Zr5Ga2Bi (I4/mcm)
functional: r2SCAN
absorption cross section per unit volume of a small sphere in water from 400 to 700 nm: 15 μm²/μm³
absorption cross section per unit volume of a small sphere in water from 700 to 1350 nm: 7.2 μm²/μm³

hexagonal calcium palladium telluride (CaPdTe) (P6_3/mmc)
functional: r2SCAN
Ca 3d projected DOS at the Fermi level (states/eV per Ca atom): 0.001
Pd 4d projected DOS at the Fermi level (states/eV per Pd atom): 0.003
Te 5s projected DOS at the Fermi level (states/eV per Te atom): 0.001
Te 5p projected DOS at the Fermi level (states/eV per Te atom): 0.005

In0.75Ga0.25Se (P-6m2), statistically disordered mixed crystal
functional: r2SCAN+rVV10
alloy mixing energy E_mix: 9.2 meV atom⁻¹
regular solution parameter Ω: 0.098 eV per shared site
calculated density: 5.36 g/cm^3
volume expansion relative to Vegard's rule: 0.3 %

Zr2Ni in contact with GaN(0001)
functional: r2SCAN
interfacial energy per unit area (γ_int): -1.93 J m-2

orthorhombic NdCoO3
functional: r2SCAN
bulk elastic modulus: 198 GPa
lab value: bulk modulus 165 GPa (295 K, lattice parameters under high pressure)

tetragonal calcium carbide (CaC2) (I4/mmm), +4.5% biaxial strain parallel to (001)
functional: optB88-vdW
electron effective mass m*: 0.47 m_e

monoclinic gold bismuth telluride (Au3BiTe4) (C2/m)
functional: TM
D(E) averaged from about 0.2 eV below to about 0.2 eV above E_F: 0.326 states/eV per atom

Fe2OF3 (Pmn21)
functional: HSE06
maximum absolute site-projected moment within Fe spheres: 3.90 Bohr magnetons